DFT results

When VRuSi (F-43m) is calculated with LDA, the enthalpy of formation is -0.25 eV per atom. We ran HSE06 on BeB2CN4 (I-4) and found that its calculated minimum direct band gap is 5.28 eV. When LaTe (P6_3/mmc) is calculated with r2SCAN+rVV10, the atomic volume is 34.6 Å³/atom. Experiment gives LaTe (Fm-3m) a volume of 33.32 Å³/atom (diffraction). We ran rev-vdW-DF2 on GeH3Cl (Cmc2_1) and found that its atomic volume is 16.2 Å³/atom. We ran GGA-PBE on K3PdAs (Cmcm) and found that its density is 2.96 g/cm^3, its decomposition energy ΔEd (compound minus competing phases) is 24 meV per atom, its cohesive energy per atom is 2.11 eV per atom and its electronic DOS g(EF) is 0.27 per eV per atom. When zinc-blende ZnO (+2.4% strain along [110], no Poisson relaxation) is calculated with r²SCAN, the direction-averaged hole mass mh (harmonic mean) is 0.493 m_0, the E(ε) − E(0) is 4.616 meV per atom and the tension-positive uniaxial stress is 5.173 GPa. In the lab, unstrained ZnO (P63mc) shows a hole mass of 0.59 m_e (overall value). We ran r²SCAN on TiCrB4 (Pbam) and found that its max. atomic moment is 1.20 μB, its magnetization is 0.00 T, its modulus of the electron spin polarization P(EF) is 0.0 % and its energy of the lowest non-ferromagnetic order relative to the ferromagnetic state is -25 meV per magnetic atom. When Cs4FeS5 (P-1) is calculated with r2SCAN+rVV10, the decomposition energy ΔEd (compound minus competing phases) is 32 meV per atom. When NbMo (P21/m) is calculated with GGA-PBEsol, the room-temperature resistivity is 5.2 uOhm cm. We ran r²SCAN on RbBr2F (P4/mmm) and found that its density is 3.68 g/cm^3, its decomposition energy ΔEd (compound minus competing phases) is -2 meV per atom and its cohesive energy per atom is 2.54 eV per atom. When La2Ag2O5 (Pbam) (double counting: following, kelvin: 600) is calculated with PBEsol+DMFT at 600 K, the magnetic-ion character at the poorer band edge in DMFT, set to 0 if gapless or if a wide band determines the gap is 0.0 %. We ran r²SCAN on Cs3AgCl2 (P4/mmm) and found that its atomic volume is 37.9 Å³/atom.